DFT results

| Formula | Symmetry | Case | lab value | Theory | Remark | Result |
|---|---|---|---|---|---|---|
| BaN6 | P2_1/m, No. 11 | - | a = 5.448, b = 4.399, c = 9.613 Å (single crystal, single-crystal X-ray diffraction, on the paper's own axes) | r2SCAN+rVV10 | - | lattice constant a 5.418 Å; unit-cell edge length b 4.350 Å; c-axis lattice parameter 9.554 Å; crystallographic angle β 99.38 deg |
| AtSe4Ta | P-1, No. 2 | - | - | r2SCAN+rVV10 | - | EFG Vzz (Ta) 8.55 ×10²¹ V/m²; tantalum electric field gradient (EFG) asymmetry parameter 0.49; size of the Ta NMR quadrupolar coupling CQ 655 MHz; Ta NQR frequency ν_NQR (highest line) 137 MHz; EFG Vzz (At) 94.0 ×10²¹ V/m²; astatine electric field gradient (EFG) asymmetry parameter 0.96 |
| CuF6LiNa2 | P2_1/c, No. 14 | - | - | r2SCAN | - | first-neighbor distance r(Cu–F) 1.89 Å; first-neighbor distance r(Li–F) 2.00 Å; first-neighbor distance r(Na–F) 2.27 Å |
| Ba2Mg2SiSn | P4mm, No. 99 | - | - | r2SCAN | - | real dielectric function ε1(633 nm) 14; imaginary part of the relative permittivity at 633 nm 23 |
| As3Cd2SbSn2 | C2, No. 5 | - | - | r2SCAN+rVV10 | - | average volume per atom 29.5 Å³ per atom |
| Al2As5BGa2 | R3m, No. 160 | neutral antisite B on the Ga sublattice (site 1 of 2), 40-atom cell, from the pure elements | - | PET-OMAD-S+D3(BJ) (machine-learned potential) | - | energy of formation 1.19 eV |
| RbSrMgI5 | C2/c | - | - | r2SCAN+rVV10 | - | theoretical smallest direct gap 4.26 eV; theoretical band gap with SOC 4.02 eV |
| O6Sr3W | Cc, No. 9 | free carriers (electrons) | - | r2SCAN + SOC | - | thermoelectric power at 900 K and a carrier density of 1e+18 cm⁻³ -714 uV/K; thermoelectric power at 900 K and a carrier density of 1e+19 cm⁻³ -516 uV/K; thermoelectric power at 900 K and a carrier density of 1e+20 cm⁻³ -317 uV/K; thermoelectric power at 900 K and a carrier density of 1e+21 cm⁻³ -114 uV/K |
| cubic perovskite F3KMn | - | - | - | r2SCAN | - | E_coh 4.34 eV/atom |
| 3R-MoS2 | R3m, No. 160 | - | - | r2SCAN + SOC | The undoped crystal's own electrons and holes change the coefficient by 10 μV/K or more up to 10¹⁸ per cm³ at 900 K, and the second set's often at heavier doping and lower temperature too. Those values hang on the gap, and on giving electrons and holes the same relaxation time. r2SCAN usually makes a gap too narrow. HSE06 gives these bands a gap of 1.41 eV | S (undoped, τ ∝ 1/DOS, 600 K) 729 uV/K; S (undoped, τ ∝ 1/DOS, 900 K) 509 uV/K |
| CsNaCdS2 | P3m1 | - | - | LDA (VWN) | - | theoretical E_gap 0.94 eV |
| Ag(001)/Ti-terminated tetragonal perovskite-type PbTiO3(100) interface | - | - | - | r2SCAN+rVV10 | - | interface spacing 2.40 Å |